BiAlPt2Hf2 (#122)
functional: r2SCAN
band-gap shift per unit pressure: 13.6 meV/GPa
calculated band-gap deformation potential dE_g/d ln V: -1.91 eV
calculated direct-gap volume deformation potential a_V: -1.91 eV
bulk modulus of elasticity: 141 GPa

Mg2Ba2P3 (#12)
functional: r²SCAN+rVV10
band-gap shift per unit pressure: -8.7 meV/GPa
calculated band-gap deformation potential dE_g/d ln V: 0.45 eV
calculated direct-gap volume deformation potential a_V: 0.39 eV
bulk modulus of elasticity: 51.0 GPa

Sr2RhTaO6 (I4/m)
functional: r2SCAN
band-gap shift per unit pressure: 15.3 meV/GPa
calculated band-gap deformation potential dE_g/d ln V: -2.82 eV
calculated direct-gap volume deformation potential a_V: -2.87 eV
bulk modulus of elasticity: 185 GPa

ReRbO3S (#14)
functional: r2SCAN
band-gap shift per unit pressure: -49.6 meV/GPa
calculated band-gap deformation potential dE_g/d ln V: 0.72 eV
calculated direct-gap volume deformation potential a_V: 0.72 eV
bulk modulus of elasticity: 14.6 GPa

C6H4ClOTl (I-4)
functional: r²SCAN+rVV10
band-gap shift per unit pressure: -50.2 meV/GPa
calculated band-gap deformation potential dE_g/d ln V: 0.64 eV
calculated direct-gap volume deformation potential a_V: -0.16 eV
bulk modulus of elasticity: 12.7 GPa

AuYSrTe2S (#63)
functional: r²SCAN+rVV10
band-gap shift per unit pressure: -48.7 meV/GPa
calculated band-gap deformation potential dE_g/d ln V: 2.55 eV
calculated direct-gap volume deformation potential a_V: 0.95 eV
bulk modulus of elasticity: 52.3 GPa

Ba2ZnBiP (P21/m)
functional: r²SCAN+rVV10
band-gap shift per unit pressure: -37.1 meV/GPa
calculated band-gap deformation potential dE_g/d ln V: 1.16 eV
calculated direct-gap volume deformation potential a_V: 1.52 eV
bulk modulus of elasticity: 31.1 GPa

Cd5TeS4 (#160)
functional: r²SCAN+rVV10
band-gap shift per unit pressure: 12.2 meV/GPa
calculated band-gap deformation potential dE_g/d ln V: -0.70 eV
calculated direct-gap volume deformation potential a_V: -0.70 eV
bulk modulus of elasticity: 57.3 GPa

V6Fe4Mn3O24 (#2)
functional: r²SCAN+U
band-gap shift per unit pressure: -16.0 meV/GPa
calculated band-gap deformation potential dE_g/d ln V: 1.56 eV
calculated direct-gap volume deformation potential a_V: 1.56 eV
fractional change in magnetic moment per fractional change in volume: 0.09
bulk modulus of elasticity: 97.5 GPa

Mg3PbLi2O6 (#12)
functional: r2SCAN
band-gap shift per unit pressure: 41.9 meV/GPa
calculated band-gap deformation potential dE_g/d ln V: -5.41 eV
calculated direct-gap volume deformation potential a_V: -5.86 eV
bulk modulus of elasticity: 129 GPa

α-BaTiP2O8
functional: r2SCAN
band-gap shift per unit pressure: 46.6 meV/GPa
calculated band-gap deformation potential dE_g/d ln V: -2.81 eV
calculated direct-gap volume deformation potential a_V: -2.82 eV
bulk modulus of elasticity: 60.3 GPa

C5H8LiNO4 (#1)
functional: r²SCAN+rVV10
band-gap shift per unit pressure: -15.6 meV/GPa
calculated band-gap deformation potential dE_g/d ln V: 0.48 eV
calculated direct-gap volume deformation potential a_V: 0.62 eV
bulk modulus of elasticity: 30.9 GPa

Bi2ErO4I (#123)
functional: r2SCAN
remark: 4f levels left out
band-gap shift per unit pressure: 106 meV/GPa
calculated band-gap deformation potential dE_g/d ln V: -7.20 eV
calculated direct-gap volume deformation potential a_V: -7.99 eV
bulk modulus of elasticity: 67.8 GPa

RhSbTe (#198)
functional: r2SCAN
band-gap shift per unit pressure: 5.2 meV/GPa
calculated band-gap deformation potential dE_g/d ln V: -0.59 eV
calculated direct-gap volume deformation potential a_V: -0.56 eV
bulk modulus of elasticity: 113 GPa

HgMg3Se4 (#215)
functional: r²SCAN+rVV10
band-gap shift per unit pressure: 56.3 meV/GPa
calculated band-gap deformation potential dE_g/d ln V: -2.88 eV
calculated direct-gap volume deformation potential a_V: -2.88 eV
bulk modulus of elasticity: 51.1 GPa

TaMnMg2O6 (#1)
functional: r²SCAN+U
band-gap shift per unit pressure: -15.0 meV/GPa
calculated band-gap deformation potential dE_g/d ln V: 2.51 eV
calculated direct-gap volume deformation potential a_V: 2.42 eV
fractional change in magnetic moment per fractional change in volume: 0.20
bulk modulus of elasticity: 168 GPa

ScBaTe2F (#123)
functional: r²SCAN+rVV10
band-gap shift per unit pressure: -22.6 meV/GPa
calculated band-gap deformation potential dE_g/d ln V: 1.26 eV
calculated direct-gap volume deformation potential a_V: 1.26 eV
bulk modulus of elasticity: 55.9 GPa

AgTa2F12 (P-1)
functional: r²SCAN+rVV10
band-gap shift per unit pressure: -52.1 meV/GPa
calculated band-gap deformation potential dE_g/d ln V: 1.09 eV
calculated direct-gap volume deformation potential a_V: 1.04 eV
fractional change in magnetic moment per fractional change in volume: 0.03
bulk modulus of elasticity: 20.9 GPa

Zr3N4 (#227)
functional: r2SCAN
band-gap shift per unit pressure: -6.4 meV/GPa
calculated band-gap deformation potential dE_g/d ln V: 1.38 eV
calculated direct-gap volume deformation potential a_V: 1.25 eV
bulk modulus of elasticity: 216 GPa
lab value: Zr3N4 (I-43d): bulk modulus = 217 GPa (give or take 20, corrected for porosity, by picosecond laser ultrasonics, on a porous, oxygen-bearing polycrystal)

rock-salt ZnO (Fm-3m)
functional: r2SCAN
band-gap shift per unit pressure: 25.5 meV/GPa
calculated band-gap deformation potential dE_g/d ln V: -4.92 eV
calculated direct-gap volume deformation potential a_V: -8.97 eV
bulk modulus of elasticity: 193 GPa
lab value: bulk modulus = 191 GPa (powder, 300 K, X-ray P-V-T Birch-Murnaghan fit); ZnO (P63mc): pressure slope of the gap = 23.5 meV/GPa

RuSnBaO6 (#163)
functional: r2SCAN
band-gap shift per unit pressure: 2.8 meV/GPa
calculated band-gap deformation potential dE_g/d ln V: -0.21 eV
calculated direct-gap volume deformation potential a_V: -0.16 eV
fractional change in magnetic moment per fractional change in volume: 0.15
bulk modulus of elasticity: 76.5 GPa

Ag3B5O9 (#19)
functional: r2SCAN
band-gap shift per unit pressure: 21.8 meV/GPa
calculated band-gap deformation potential dE_g/d ln V: -1.74 eV
calculated direct-gap volume deformation potential a_V: -1.59 eV
bulk modulus of elasticity: 79.7 GPa

MoCrO4 (#65)
functional: r²SCAN+U
band-gap shift per unit pressure: -10.6 meV/GPa
calculated band-gap deformation potential dE_g/d ln V: 2.52 eV
calculated direct-gap volume deformation potential a_V: 2.39 eV
fractional change in magnetic moment per fractional change in volume: 0.28
bulk modulus of elasticity: 238 GPa

NH4SbCl6 (#15)
functional: r²SCAN+rVV10
band-gap shift per unit pressure: 45.4 meV/GPa
calculated band-gap deformation potential dE_g/d ln V: -0.67 eV
calculated direct-gap volume deformation potential a_V: -0.67 eV
bulk modulus of elasticity: 14.7 GPa